What is the first ionisation energy of iridium (Ir)? It is 865 kJ/mol.

The first ionisation energy of platinum (Pt) is 864 kJ/mol.